Simulation summary

Mg3ZnO4 (space group Cmmm) | hybrid DFT (HSE06) | calculated least direct gap: 5.34 eV | density: 4.47 g/cm³ | energy above competing phases: 30 meV/atom
hexagonal delafossite ScCuO2 | hybrid DFT (HSE06) | net moment: 0.00 μB per atom
orthorhombic BiLiCs2 (space group Cmcm, orthorhombic) | r²SCAN+rVV10 | energy of formation: -0.58 eV per atom
Li2Be7H16 (space group P1) | a learned potential, on a structure that the potential relaxed and DFT didn't | volume by a learned potential, on a structure that it relaxed and DFT didn't: 8.06 Å³ per atom | formation energy by a learned potential, on a structure that it relaxed and DFT didn't: -0.158 eV per atom | energy above rivals by a learned potential, on a structure that it relaxed and DFT didn't: 23 meV per atom
Y2Pb5Sn (space group Pmmm) | DFT (r2SCAN) | density: 9.73 g/cm³ | energy above competing phases: 34 meV/atom | cohesive energy: 3.57 eV/atom | states at Fermi level: 0.56 per eV per atom
orthorhombic AlCuMg (space group Imma, orthorhombic) | DFT (r2SCAN) | density: 4.09 g/cm³ | energy above competing phases: 9 meV/atom | cohesive energy: 3.27 eV/atom | states at Fermi level: 0.19 per eV per atom
MgBr2 (space group P-3m1) | hybrid DFT (HSE06) | calculated least direct gap: 5.58 eV [measured: band gap 8.2 eV]
LiNi2Ga (space group Fm-3m), (111) surface, no spin | DFT (r2SCAN) | surface energy: 1.50 J/m²
tetragonal Ga2PSb (space group P-4m2, tetragonal) | DFT (PBEsol) | volume: 24.1 Å³ per atom
rhombohedral LuTlS2 (space group R-3m, rhombohedral) | hybrid DFT (HSE06) | calculated band gap: 1.76 eV
AuLi (space group P63/mmc) | DFT (r2SCAN) (remark: without LO-TO splitting) | top optical phonon: 336 cm⁻¹
zinc-blende BeSe (space group F-43m) | DFT (PBEsol) | elastic constant C44: 66.97 GPa | Poisson's ratio (Hill average): 0.225 | longitudinal speed of sound in a polycrystal: 5.916 km/s | transverse speed of sound in a polycrystal: 3.526 km/s | elastic Debye temperature: 452.6 K
trigonal Ni4Pt3Ge3Si (space group P3m1, trigonal), +0.8% biaxial strain in the (0001) plane | r²SCAN+rVV10 | calculated band gap: 0.00 eV
trigonal Ti5AlC3H (space group P3m1, trigonal) | r²SCAN+rVV10 | density: 4.38 g/cm³ | energy above competing phases: 24 meV/atom | cohesive energy: 6.23 eV/atom | states at Fermi level: 0.43 per eV per atom
Ba3P14 (space group P-4m2) | r²SCAN+rVV10 | density: 3.13 g/cm³ | cohesive energy: 3.89 eV/atom
orthorhombic SrRb2S2 (space group Ibam, orthorhombic) | hybrid DFT (HSE06) | calculated least direct gap: 3.40 eV
rhombohedral Al4C3 | r²SCAN+D3(BJ) | volume: 11.3 Å³ per atom [measured: volume 11.42 Å³/atom (diffraction)]
zinc blende BeTe, +1% uniaxial strain along [111] | RPBE+D3 | hole mass (harmonic mean over directions): 0.273 m_e
Os (space group P63/mmc) | DFT (PBE) | volume: 14.3 Å³ per atom [measured: volume 13.99 Å³/atom (diffraction)]
CoPtO2 (space group P63/mmc) | DFT (r2SCAN) | density: 11.62 g/cm³ | energy above competing phases: -111 meV/atom | cohesive energy: 5.10 eV/atom | states at Fermi level: 0.10 per eV per atom
tetragonal CoCs2SiO4 (space group I-4, tetragonal) | DFT (r2SCAN) | net moment: 0.00 μB per atom
monoclinic ZrBrCl (space group C2/m, monoclinic) | DFT (r2SCAN) | density-of-states mass of the holes: 1.85 mₑ | holes' distance to the next band at their edge: 0.51 eV | holes' least distance to the next band, among the states near their edge: 0.30 eV | contrast between the electrons' and the holes' directions: 11.6 | mean mass of the heavier carrier: 1.24 mₑ
monoclinic CuYP2 (space group P21/m, monoclinic) | DFT (r2SCAN) | energy of formation: -1.00 eV per atom
cubic SnPd2Li (space group Fm-3m, cubic) | DFT-LDA (remark: without LO-TO splitting) | top optical phonon: 366 cm⁻¹
hexagonal SnICl (space group P63mc, hexagonal) | hybrid DFT (HSE06) | calculated band gap: 2.82 eV
La3Ga5SiO14 (space group P3) | hybrid DFT (HSE06) | calculated least direct gap: 5.54 eV
tetragonal Zr4CN3 (space group I4/mmm, tetragonal) | DFT (r2SCAN) | energy of formation: -1.75 eV per atom
In3GaSe3S (space group Pm), sheet, 2 layers | PBE+D3(BJ) | cleavage energy: 0.30 J/m²
spinel In2CdSe4 (space group Fd-3m, cubic) | a calculation of effective masses (r²SCAN on HSE06's structure, without spin-orbit coupling) | mean hole mass: 1.12 mₑ | density-of-states mass of the electrons: 0.07 mₑ | electron mass in the lightest direction: 0.08 mₑ | electron mass in the heaviest direction: 0.08 mₑ | electrons' distance to the next band at their edge: 0.95 eV | density-of-states mass of the holes: 7.05 mₑ [measured: In2CdSe4 (phase not stated): electron mass 0.15 m_e (approximate, thermoelectric power)]
monoclinic BiSb2I2 (space group C2/m, monoclinic) | r²SCAN+rVV10 | density: 6.10 g/cm³ | energy above competing phases: 43 meV/atom | cohesive energy: 2.44 eV/atom
tetragonal BaO2, at 10 GPa | DFT-LDA | mean electron mass: 0.51 electron masses
ReBeP (space group I4mm) | DFT (r2SCAN) | net moment: 0.00 μB per atom